- C36H20Fe4O12P2S2 (P-1, #2): r2SCAN+rVV10 formation energy -0.27 eV atom⁻¹
- Ga2Cr4O9 (P-3c1): r2SCAN+U magnetic moment 0.00 μB per atom
- HoCuGe (P63/mmc, #194): r2SCAN meta-GGA formation energy -0.77 eV atom⁻¹
- Sr2Pt3InGe4 (P-4m2): r2SCAN meta-GGA density of electronic states at ε_F 0.37 per eV per atom
- monazite-type CaSO4: r2SCAN+rVV10, harmonic lowest zone-center optical phonon frequency from r2SCAN (imaginary modes shown as negative) 57 cm⁻¹, ω_max(Γ) (r2SCAN, no LO-TO splitting) 1244 cm⁻¹, minimum r2SCAN phonon frequency at cell-doubling zone-boundary points (negative if imaginary) 42 cm⁻¹, max. imag. phonon freq. (r2SCAN, listed as negative, 0 if none) 0 cm⁻¹, upper limit of the r2SCAN phonon spectrum 1275 cm⁻¹, mean phonon wavenumber at the r²SCAN level 490 cm⁻¹ [experiment: CaSO4 (Cmcm): highest zone-centre phonon = 1160 cm⁻¹ (Raman)]
- Cd2Ge2As3P (C2, #5), hole-type charge carriers: r2SCAN + spin-orbit coupling (remark: The undoped crystal's own electrons and holes change the coefficient by 10 μV/K or more up to 10¹⁸ per cm³ at 600 K and up to 10¹⁹ at 900 K, and the second set's often at heavier doping and lower temperature too. Those values hang on the gap, and on giving electrons and holes the same relaxation time. r2SCAN usually makes a gap too narrow. HSE06 gives these bands a gap of 0.83 eV) Seebeck coefficient at 300 K and a carrier concentration of 1e+18 cm⁻³ 329 μV/K, Seebeck coefficient at 300 K and a carrier concentration of 1e+19 cm⁻³ 175 μV/K, Seebeck coefficient at 300 K and a carrier concentration of 1e+20 cm⁻³ 95 μV/K, Seebeck coefficient at 300 K and a carrier concentration of 1e+21 cm⁻³ 41 μV/K
- Rb2KPdF6 (I4/m, #87): HSE06 hybrid DFT calculated minimum vertical gap between the valence and conduction bands 3.06 eV
- Hg3SeS2 (Cc, #9): r2SCAN+rVV10 cell volume per atom 26.7 Å^3/atom
- skutterudite Sn3Ir2Te3: r2SCAN+rVV10 average partial charge on tin by Bader partitioning 0.75 e, average partial charge on iridium by Bader partitioning -0.81 e, average partial charge on tellurium by Bader partitioning -0.21 e
- CsAsP2Se7 (C2, #5): r2SCAN+rVV10 ⟨V_Bader⟩(Cs) 38.8 Å³, ⟨V_Bader⟩(As) 17.4 Å³, ⟨V_Bader⟩(P) 15.0 Å³, ⟨V_Bader⟩(Se) 33.4 Å³
- ScRu2Si (P4/mmm, #123): r2SCAN meta-GGA unsigned quadrupole coupling constant (QCC) of Ru 54.3 MHz, highest NQR transition frequency for Ru 16.2 MHz, principal EFG component V_zz at the Si site 2.70 ×10²¹ V/m², η of the EFG at Si 0.00
- InTe (R3m, #160), self-trapped hole polaron: r2SCAN+rVV10 (remark: no self-trapped carrier was found) E_trap 0.00 eV